Calculated properties

Experiment gives Li3FeN2 (Ibam) a heat capacity of 124.1 J/(mol K) (powder, 300 K, measured heat capacity). We ran DFT (r2SCAN) on Li3FeN2 (Ibam) and found that its isochoric heat capacity (50 K) is 5.4 J/(mol K), its isochoric heat capacity (100 K) is 27.0 J/(mol K), its isochoric heat capacity (200 K) is 78.0 J/(mol K), its isochoric heat capacity (298 K) is 107.4 J/(mol K), its isochoric heat capacity (600 K) is 136.8 J/(mol K) and its isochoric heat capacity (1000 K) is 145.2 J/(mol K).
We ran DFT (r2SCAN) on lanthanum niobate (LaNbO4) (P2/c, no. 13) and found that its isochoric heat capacity (50 K) is 18.6 J/(mol K), its isochoric heat capacity (100 K) is 51.0 J/(mol K), its isochoric heat capacity (200 K) is 94.2 J/(mol K), its isochoric heat capacity (298 K) is 116.4 J/(mol K), its isochoric heat capacity (600 K) is 139.2 J/(mol K) and its isochoric heat capacity (1000 K) is 145.8 J/(mol K).